Calculated properties

NiRhO4 (space group I41md) by DFT-HSE06 -> calculated bandgap energy 0.0 eV
Ru₄La₄Si₃Ge (space group I4mm, no. 107) by DFT-HSE06 -> calculated bandgap energy 0.0 eV
CClN (space group I4mm, no. 107) by r2SCAN+D3(BJ) -> calculated bandgap energy 6.0 eV
TaSrRbO₄ (space group P2₁/m, no. 11) by DFT-HSE06 -> calculated bandgap energy 5.5 eV
Pt₃Pd₃Nb₂ (space group C222, no. 21) by DFT-HSE06 -> calculated bandgap energy 0.0 eV
AlInP₂ (space group I4̄2d, no. 122), single point on the r2SCAN geometry by HLE17 -> calculated bandgap energy 2.2 eV [experiment: In0.5Al0.5P (zincblende random alloy, F-43m): smallest direct gap 2.6 eV (film, low-temperature optical absorption)]
Hf₂PNSe (space group R3̄m, no. 166) by r2SCAN+rVV10 -> calculated bandgap energy 0.0 eV
α-V2O5 (space group Pmmn), +4.5% shear strain between [001] and [010] by DD-RSH-CAM -> calculated bandgap energy 4.3 eV [experiment: unstrained V2O5 (Pmmn): optical gap 2.31 eV (powder, diffuse reflectance)]
Sn₃Y₁₀Sb₃ (space group P6̄2m, no. 189) by DFT-r2SCAN -> calculated bandgap energy 0.0 eV
Mo₂Mg₄O₉ (space group C2/c, no. 15) by DFT-HSE06 -> calculated bandgap energy 1.8 eV
RhLaP (space group P6₃/mmc, no. 194) by DFT-r2SCAN -> calculated bandgap energy 0.0 eV [experiment: RhLaP (I41md): band gap 0 eV (a metal, no gap)]
AuUCsTe₃ (space group Cmcm, no. 63), biaxially strained by +1.2% in the (010) plane by DFT-HSE06 (remark: doubtful) -> calculated bandgap energy 1.1 eV
Mn₄MoC₂ (space group C2/c, no. 15) by DFT-r2SCAN -> calculated bandgap energy 0.0 eV
Cs2SnI6 (space group Fm-3m), on the r2SCAN+rVV10 structure by GLLB-SC -> calculated bandgap energy 0.6 eV
pyrophanite (MnTiO3) (space group R-3) by DFT-HSE06 -> calculated bandgap energy 3.7 eV
PdNi (space group R3̄m, no. 166) by DFT-r2SCAN -> calculated bandgap energy 0.0 eV
AlScN₂ (space group P4/mmm, no. 123), pressurized to 3 GPa by sX-LDA -> calculated bandgap energy 1.6 eV
beryllium oxide (space group P6₃mc, no. 186) by DFT-HSE06 -> calculated bandgap energy 9.6 eV [experiment: BeO (wurtzite, P63mc): band gap 10.63 eV (77 K, direct)]
InVMo2O8 (space group P-3m1) by DFT-HSE06 -> calculated bandgap energy 2.8 eV
Pd₂RhHf (space group P4/mmm, no. 123) by DFT-r2SCAN -> calculated bandgap energy 0.0 eV
FeMnI₄ (space group P4̄2c, no. 112) by r2SCAN+U+rVV10 -> calculated bandgap energy 2.2 eV
AuZr₂P (space group R3̄m, no. 166) by DFT-r2SCAN -> calculated bandgap energy 0.0 eV
strontium tellurate (space group Pbcn, no. 60) by DFT-HSE06 -> calculated bandgap energy 4.4 eV
Hg3O2F2 (space group P42/mbc) by DFT-HSE06 -> calculated bandgap energy 2.7 eV
PdGeS3 (space group Cmc21) by DFT-HSE06 -> calculated bandgap energy 1.7 eV
NiV2Se4 (space group C2/m) by DFT-HSE06 -> calculated bandgap energy 0.9 eV
Ti₂NbC₃(112̄0) surface (space group P3̄m1, no. 164), t_film = 9.2 Å by HSEsol -> calculated bandgap energy 0.0 eV
SrS2O7 (space group P-1) by DFT-HSE06 -> calculated bandgap energy 7.4 eV
Nb8Au (space group I4/mmm) by DFT-HSE06 -> calculated bandgap energy 0.0 eV
RuCaF₅ (space group P2₁/c, no. 14) by DFT-r2SCAN -> calculated bandgap energy 1.0 eV
Al₃Ga₂PtSc₃ (space group P6̄2m, no. 189) by N12 -> calculated bandgap energy 0.0 eV
NbGeO4 (space group Cmmm) by PBEsol+SOC -> calculated bandgap energy 0.0 eV